Computed values

| formula | symmetry | case | method | remark | result | expt. |
|---|---|---|---|---|---|---|
| tetragonal Rb<sub>2</sub>AuNpO<sub>6</sub> | I4/mmm, tetragonal | - | HSE06 | - | computed least direct gap 2.26 eV; computed band gap with spin-orbit coupling 1.95 eV; computed least direct gap with spin-orbit coupling 1.95 eV | - |
| monoclinic Ti<sub>4</sub>Ta<sub>2</sub>C<sub>3</sub>As<sub>3</sub> | C2/c, monoclinic | - | r2SCAN | - | states at the Fermi level 0.35 per eV per atom | - |
| trigonal InAlRuO<sub>6</sub> | P-31c, trigonal | at 600 K | r2SCAN | metallic, and in good metals electrons carry most of the heat; the lattice part leaves out scattering by electrons, so may be too high | lattice thermal conductivity 4.5 W/(m K); isotopically pure lattice thermal conductivity 4.5 W/(m K); lattice thermal conductivity in 100 nm grains 3.5 W/(m K); lattice thermal diffusivity 1.3 mm²/s; isochoric heat capacity 3.51 MJ/(m³ K); heat capacity weighted anharmonic linewidth percent of frequency 3.2 | - |
| polar orthorhombic hafnia | Pca2<sub>1</sub>, orthorhombic | vacancy–Si defect pair (V<sub>Hf</sub>–Si<sub>Hf</sub>) | HSE06 | Si_Hf–v_Hf(-4) may not be converged; shallow levels aren't counted | lowest stable charge -4 e | - |
| rhombohedral Hf<sub>3</sub>TiC<sub>4</sub> | R-3m, rhombohedral | spin-orbit: if heavy | Eliashberg theory (on r2SCAN's linear response, with PBEsol's spin-orbit correction) | - | superconducting temperature by isotropic Eliashberg theory 0.0 K; superconducting temperature by anisotropic Eliashberg theory in r2SCAN, with any correction for spin-orbit coupling 0.0 K; electron-phonon coupling λ 0.20; logarithmic mean energy of the phonons that couple in r2SCAN, with any correction for spin-orbit coupling 40.1 meV; Sommerfeld coefficient γ in r2SCAN, with any correction for spin-orbit coupling 2.50 mJ/(mol K²); product of λ and the phonons' mean square energy in r2SCAN, with any correction for spin-orbit coupling 523 meV² | - |
| triclinic KMnTiSe<sub>3</sub> | P-1, triclinic | - | r2SCAN | - | mean electron effective mass 1.20 electron masses | - |
| K3AuO | Pm-3m | electrons | r2SCAN+SOC | The undoped crystal's own electrons and holes change the coefficient by 10 μV/K or more up to 10¹⁸ per cm³ at 600 K and up to 10¹⁹ at 900 K, and the second set's often at heavier doping and lower temperature too. Those values hang on the gap, and on giving electrons and holes the same relaxation time. r2SCAN usually makes a gap too narrow. HSE06 gives these bands a gap of 1.39 eV | Seebeck coefficient at 300 K (doping 1e+18 per cm³) -477 μV/K; Seebeck coefficient at 300 K (doping 1e+19 per cm³) -282 μV/K; Seebeck coefficient at 300 K (doping 1e+20 per cm³) -115 μV/K; Seebeck coefficient at 300 K (doping 1e+21 per cm³) -33 μV/K | - |
| orthorhombic BaAg<sub>2</sub>SnSe<sub>4</sub> | I222, orthorhombic | - | HSE06 | - | computed band gap 0.87 eV | band gap 1.42 eV (298 K, diffuse reflectance) |